1. MgSnGe2O6 (C2/c), (001) surface, 5.4 Å film: HISS calculated band gap 5.17 eV
2. tetragonal Mg6NiFeO8 (I4/mmm, #139): r2SCANh volume 9.3 Å³ per atom
3. orthorhombic Ag2SiTe3 (Cmc21, #36), evaluated at temperature T = 300 K: r2SCAN+rVV10 lattice thermal conductivity (a) 0.54 W/(m K), lattice thermal conductivity (b) 0.52 W/(m K), lattice thermal conductivity (c) 0.54 W/(m K)
4. orthorhombic Ca3YS4 (Cmmm, #65): DFT (r2SCAN) absorption of a small sphere in water (400 to 700 nm) 2.5 μm²/μm³, absorption of a small sphere in water (700 to 1350 nm) 31 μm²/μm³
5. tetragonal cerium(III) vanadate (I41/amd, #141): PBE0 calculated band gap 2.95 eV [lab value: band gap 1.8 eV (powder, diffuse reflectance)]
6. tetragonal HfNiIrGa (I-4m2, #119): DFT (r2SCAN) interband ε2 (0.5 eV) 46, interband ε2 (0.75 eV) 36, interband ε2 (1 eV) 26, interband ε2 (1.25 eV) 24, interband ε2 (1.5 eV) 29, interband ε2 (2 eV) 30
7. BN (F-43m): GLLB-SC mean electron effective mass 0.39 electron masses
8. cubic TiRuAl2 (Fm-3m, #225): DFT (PBEsol) (remark: without LO-TO splitting) highest zone-center phonon frequency 346 cm⁻¹
9. cubic HfAuIn (F-43m, #216): HLE16 mean electron effective mass 0.23 electron masses
10. monoclinic ordered CaMg0.5Zn0.5AsCl (P21/m, #11): hybrid DFT (HSE06) net magnetic moment 0.00 μB per atom
11. delafossite CuGaO2 (R-3m), O vacancy: hybrid DFT (HSE06) (remark: further charges may be stable) transition level above valence band (+2/+1) 0.22 eV, transition level below conduction band (+2/+1) 2.23 eV, transition level above valence band (+1/0) 0.64 eV, transition level below conduction band (+1/0) 1.81 eV
12. hexagonal Ti3In3Al2 (P-62m, #189): hybrid DFT (HSE06) density of states within about 0.2 eV of the Fermi level 0.625 states/eV per atom, shear modulus (Hill average) 67.41 GPa, Young's modulus (Hill average) 165.9 GPa, elastic constant C11 166.5 GPa, elastic constant C12 59.09 GPa, elastic constant C13 73.28 GPa
13. monoclinic Cd3BiI3 (Pm, #6): DFT (PBEsol) volume 41.9 Å³ per atom
14. tetragonal ordered MnIn0.5Ga0.5 (P4/mmm, #123), cell parameters taken from Ti2InGa: r2SCAN-L density of states within about 0.2 eV of the Fermi level 0.793 states/eV per atom, mean Fermi velocity 3.649 10⁵ m/s, spin polarisation near the Fermi level -39.25 %, largest spin moment on one atom 3.511 μB
15. orthorhombic NiPTe (Pbcn, #60): r2SCAN+rVV10 nearest neighbours (P–P) 2.18 Å, nearest neighbours (Ni–P) 2.20 Å, nearest neighbours (Ni–Te) 2.53 Å
16. trigonal Cd3Ag2Zn2P4 (P-3m1, #164): hybrid DFT (HSE06) calculated band gap 0.00 eV